First-principles data

Calculations on a-Zr₀.₈₅La₀.₁₅O₁.₁₇₂N₀.₅₀₂ with r2SCAN+rVV10 (remark: a learned potential made the glass; this method failed its lab check; its conductivities tend to be low) yield an Allen-Feldman thermal conductivity at 600 K of 1.05 W/(m K). Calculations on Y₄GaC₂Bi [P6̄m2] with r²SCAN yield a zz component of the Bi electric-field-gradient tensor in its principal axis system of -90.0 ×10²¹ V/m², a η of the EFG at Bi of 0.00, an absolute value of eQV_zz/h at the bismuth nucleus of 918 MHz and a highest Bi NQR frequency of 153 MHz. Calculations on intermetallic ScPd₂Al [P6₃/mmc] with r²SCAN yield a zz component of the Sc electric-field-gradient tensor in its principal axis system of -2.68 ×10²¹ V/m², a η of the EFG at Sc of 0.00, an absolute value of eQV_zz/h at the scandium nucleus of 14.2 MHz, a highest Sc NQR frequency of 3.05 MHz, a zz component of the Pd electric-field-gradient tensor in its principal axis system of -4.62 ×10²¹ V/m² and a η of the EFG at Pd of 0.00. Calculations on fcc Pt (111)/rhombohedral Bi₂Te₃ (0001) with r2SCAN+rVV10 yield a minimum interfacial distance of 2.52 angstrom. With r2SCAN with HSE06 band edges, we obtain for Pb on Bi's site in TbBi2O4Br [P4/mmm] a no. of unpaired electrons for defect charge +1 of 0.00, a no. of unpaired electrons for defect charge 0 of 1 and a no. of unpaired electrons for defect charge -1 of 0.00. Experiment gives SiO2 (P3221) a volume of 12.56 Å³/atom (diffraction). Calculations on alpha-quartz silicon dioxide with rigid-ion Morse (force field) yield a cell volume per atom of 12.7 Å³/atom. Experiment gives MgSiN2 (wurtzite-type superstructure, orthorhombic, Pna21) at ambient pressure a band gap of 5.6 eV (powder, X-ray absorption and emission spectroscopy). With HSE06, we obtain for orthorhombic MgSiN2 [Pna21] (at 2 GPa) a calculated electronic band gap of 5.69 eV. With Meep, on r2SCAN+U, we obtain for PdRh₃Mo₂O₁₂ (palladium rhodium molybdenum oxide) [Cmm2] (gap: HSE06, wavelength: 365, period: 100, width: 30, height: 150) a wire-grid polarizer extinction ratio at 365 nm of 17.9 dB and a TM transmittance of the wire-grid polarizer at 365 nm of 69 %. With HSE06, we obtain for ZnMn₃O₇ (zinc manganese oxide) [R3̄] a calculated minimum direct energy gap of 3.49 eV. Calculations on MgRuO₄ (magnesium ruthenium oxide) [Pnc2] (under biaxial strain of +1.6% in the (001) plane) with PBEsol+DMFT yield a largest long-lived d-shell local moment in the paramagnetic state of 0.615 μB, a largest instantaneous d-shell magnetic moment of 1.792 μB and a quasi-particle mass in units of the bare band mass of 1.455. Calculations on LiPuCl₆ (lithium plutonium chloride) [P3̄1m] with HSE06 yield a calculated electronic band gap of 2.04 eV. Calculations on TlInP2S6 [P-1] with r2SCAN+rVV10 yield an effective mass of electrons of 0.83 m0. With r²SCAN, we obtain for intermetallic TaMn₄Pt [F4̄3m] a max. atomic-sphere spin moment ms of 2.81 μB and an E(best non-AM order) − E(best AM order) of -40 meV per magnetic atom. Calculations on amorphous Si88Ca12 oxynitride with 59% N with r2SCAN+rVV10 (remark: a learned potential made the glass) yield a mass density ρm of 2.829 g/cm^3, a Young's modulus of 152.453 GPa, an average cation coordination of 4.212, an average distance between bonded atoms of 1.828 angstrom and a formation energy relative to the pure elements of -1.822 eV atom⁻¹. Calculations on Ti₃P (titanium phosphide) [P4₂/n] with r²SCAN yield a calculated electronic band gap of 0.00 eV. Calculations on Cs₂GaBr₅ (cesium gallium bromide) [I4mm] with r2SCAN+rVV10 shifted to the HSE06 gap yield an ordinary-ray index of refraction at a wavelength of 589 nm of 1.82 and a real part of the refractive index for E ∥ c at 589 nm of 1.76.